Simulation summary

PET-OMat-S (machine-learned potential) gives ZnCdTe2 (P-4m2) (2 + 2 superlattice) a mean lattice thermal conductivity at 300 K of 4.530 W/(m K), a lattice thermal conductivity across the c axis at 300 K of 4.926 W/(m K), a lattice thermal conductivity along the c axis at 300 K of 3.740 W/(m K) and a mean lattice thermal conductivity at 300 K with a single isotope of each element of 4.622 W/(m K). In experiments on Cd0.5Zn0.5Te (alloy, F-43m), the thermal conductivity is 2.473 W/(m K) (295 K, photopyroelectric diffusivity and effusivity).

PET-OMAD-S+D3(BJ) (machine-learned potential) gives HfSnS4 (P-3m1) a mean lattice thermal conductivity at 300 K of 9.646 W/(m K), a lattice thermal conductivity across the c axis at 300 K of 13.48 W/(m K), a lattice thermal conductivity along the c axis at 300 K of 1.975 W/(m K) and a mean lattice thermal conductivity at 300 K with a single isotope of each element of 9.877 W/(m K).

PET-OMat-S+D3(BJ) (machine-learned potential) predicts that skippenite (Bi2Se2Te) has a mean lattice thermal conductivity at 300 K of 1.949 W/(m K), a lattice thermal conductivity across the c axis at 300 K of 2.494 W/(m K), a lattice thermal conductivity along the c axis at 300 K of 0.859 W/(m K) and a mean lattice thermal conductivity at 300 K with a single isotope of each element of 1.965 W/(m K). Experimentally, it has a thermal conductivity of 1.45 W/(m K) (total, n-type), a thermal conductivity of 1.45 W/(m K) (n-type, conductivity 8.3e4 S/m) and a thermal conductivity of 1.45 W/(m K) (n-type).

PET-OMAD-S+D3(BJ) (machine-learned potential) gives 2H-WS2 (P63/mmc) (-1% biaxial strain in the (0001) plane) a mean lattice thermal conductivity at 300 K of 131.3 W/(m K), a lattice thermal conductivity across the c axis at 300 K of 193.1 W/(m K), a lattice thermal conductivity along the c axis at 300 K of 7.545 W/(m K) and a mean lattice thermal conductivity at 300 K with a single isotope of each element of 171.9 W/(m K). Experimentally, unstrained WS2 (P63/mmc) has a thermal conductivity of 53 W/(m K) (bilayer), a thermal conductivity of 124 W/(m K) (in the basal plane, 295 K) and a thermal conductivity of 2.9 W/(m K) (along c, 295 K, frequency-domain thermoreflectance).

PET-MAD-S 1.6 (machine-learned potential) predicts that SnSi7 (R3m) has a mean lattice thermal conductivity at 300 K of 46.55 W/(m K), a lattice thermal conductivity across the c axis at 300 K of 61.52 W/(m K), a lattice thermal conductivity along the c axis at 300 K of 16.61 W/(m K) and a mean lattice thermal conductivity at 300 K with a single isotope of each element of 50.89 W/(m K).

PET-OMat-S (machine-learned potential) gives InAl2NP2 (Imm2) (at 2 GPa) a mean lattice thermal conductivity at 300 K of 24.17 W/(m K) and a mean lattice thermal conductivity at 300 K with a single isotope of each element of 24.23 W/(m K).

PET-MAD-S 1.6+D3(BJ) (machine-learned potential) gives ScGaAl2N4 (P-42m) (+1% biaxial strain in the (001) plane) a mean lattice thermal conductivity at 300 K of 81.25 W/(m K), a lattice thermal conductivity across the c axis at 300 K of 82.19 W/(m K), a lattice thermal conductivity along the c axis at 300 K of 79.36 W/(m K) and a mean lattice thermal conductivity at 300 K with a single isotope of each element of 83.48 W/(m K).